Measurements on Sb2S3 (Pnma) find a thermal conductivity of 1.3 W/(m K) (300 K). At the r²SCAN+rVV10 level, stibnite antimony(III) sulfide (at a temperature of 300 K) shows a κL,a of 0.59 W/m·K, a κL along b of 2.8 W/m·K and a c-axis lattice thermal conductivity of 0.97 W/m·K.
According to r²SCAN+rVV10, a Bi2GeTe4(0001)/PbF2(111) stack has an interface separation energy of 0.34 J m-2, a minimum distance across the interface d_min of 3.56 Å and an interfacial dipole energy of 0.04 eV.
At the r2SCAN level, cubic zinc monoxide (ZnO) (space group F-43m, no. 216) shows a phonon contribution to the Helmholtz free energy (T = 50 K) of 59 meV atom⁻¹, a phonon contribution to the Helmholtz free energy (T = 100 K) of 57 meV atom⁻¹, a phonon contribution to the Helmholtz free energy (T = 200 K) of 46 meV atom⁻¹, a phonon contribution to the Helmholtz free energy (T = 298 K) of 27 meV atom⁻¹, a phonon contribution to the Helmholtz free energy (T = 600 K) of -68 meV atom⁻¹ and a phonon contribution to the Helmholtz free energy (T = 1000 K) of -251 meV atom⁻¹.
According to r²SCAN+rVV10, hexagonal SrCuSb (space group P6_3/mmc, no. 194) (at a temperature of 600 K) has a phonon thermal conductivity in the a direction inside one 100 nm grain of 2.3 W/m·K, a lattice thermal conductivity along the b axis within a single 100 nm grain of 2.3 W/m·K and a lattice contribution to the thermal conductivity along c within one grain of size 100 nm of 1.2 W/m·K.
According to r²SCAN+rVV10, RbInPo2 (space group I4/mcm) has a mean atomic volume of 38.1 Å^3/atom.
According to rVV10, a two-dimensional (2D) nanosheet of monoclinic ordered Hf0.8Zr0.2S0.8Se1.2 (space group Cm, no. 8) (1L) has a cleaving energy of 0.38 J m-2.
At the r²SCAN with spin–orbit coupling level, monoclinic bismuth triselenide (Bi2Se3) (space group C2/m, no. 12) (remark: The undoped crystal's own electrons and holes change the coefficient by 10 μV/K or more up to 10¹⁹ per cm³ at 600 K and up to 10²⁰ at 900 K, and the second set's often at heavier doping and lower temperature too. Those values, of which some even have their sign reversed, hang on the gap, and on giving electrons and holes the same relaxation time. r2SCAN usually makes a gap too narrow. HSE06 gives these bands a gap of 0.57 eV) shows an intrinsic conductivity normalised by the relaxation time τ at 300 K of 0.0014 ×10¹⁸ per Ω m s, an intrinsic conductivity normalised by the relaxation time τ at 600 K of 0.17 ×10¹⁸ per Ω m s and an intrinsic conductivity normalised by the relaxation time τ at 900 K of 1.1 ×10¹⁸ per Ω m s.
At the r2SCAN level, Mg8Ni2Pt (space group C2/m) shows a reflection dip wavelength λ_dip of 660 nm and a dip reflectance of 65 %.
According to r2SCAN, tetragonal Ca5Ag2Ga(0 0 1) (space group I4/mcm, no. 140) (Ga-terminated, with 2 Ca beneath and, on the other side, terminated by 2 Ca, with CaAg2 beneath) has an averaged surface energy E_surf of 0.69 J m-2 and a mean tensile surface stress averaged over in-plane directions of -0.4 N/m.
According to r2SCAN, Mg4CuGa5 (space group I4) has a ħω_p of 4.19 eV, a root-mean-square Fermi velocity of 7.11 ×10⁵ m/s, a ρ0λ product of 20.6 ×10⁻¹⁶ Ω m², a lowest free-carrier plasma energy of 4.12 eV, a maximum plasma frequency of 4.23 eV and a ρλ along the most favorable axis of 19.5 ×10⁻¹⁶ Ω m².
According to r2SCAN, a neutral Ga monovacancy in cubic Hf6Pd7Ga16 (space group Fm-3m, no. 225) (32f position, fractional coordinates 0.12, 0.12, 0.12, gallium-rich environment) (remark: ends as Pd on Ga's site beside a vacancy of Pd) has an energy of formation with atoms fixed at their unrelaxed positions of 0.98 eV and a change in total magnetic moment of 0.0 μB.
According to r²SCAN+rVV10, triclinic C4H12F2Ga2N2O8P2 (space group P-1, no. 2) has an in-plane me* of 0.62 mₑ, an electron effective mass for density of states calculations of 0.73 mₑ, an electron effective density of states (Nc) at 300 K of 1.6e+19 cm⁻³, an energy of the next conduction band above the lowest one of 1.36 eV, a hole mass of 8.2 mₑ and an in-plane hole effective mass of 5.5 mₑ.
According to r²SCAN+rVV10, triclinic C19H14ClCuN3O (space group P-1, no. 2) has an electric field gradient (EFG) Vzz at copper nuclei of -7.81 ×10²¹ V/m², an electric field gradient asymmetry η at the copper nucleus of 0.19, a size of the Cu NMR quadrupolar coupling CQ of 41.5 MHz, a highest-frequency Cu NQR line of 20.9 MHz, an electric field gradient (EFG) Vzz at oxygen nuclei of -11.3 ×10²¹ V/m² and an electric field gradient asymmetry η at the oxygen nucleus of 0.74.
According to LDA, tetragonal NiCu2Al (space group P4/mmm, no. 123) has a density of electronic states g(E) within roughly 0.2 eV on either side of the Fermi level of 0.465 states/eV per atom and an average band velocity magnitude at EF of 5.626 10⁵ m/s.
According to HSE06, a Sr monovacancy in hexagonal SrSnSi3O9 (space group P-6c2, no. 188) (remark: further charges may be stable) has a charge-state transition level (2-/-) referenced to the VBM of 1.09 eV and a charge-state transition level (2-/-) under the CBM of 4.64 eV.
Experiment gives C10H2F4O2S (P-1) at ambient pressure a volume of 11.88 Å³/atom (120 K, diffraction). According to r²SCAN+D4, triclinic C10H2F4O2S (space group P-1, no. 2) (P = 4 GPa) has a mean atomic volume of 9.8 Å^3/atom.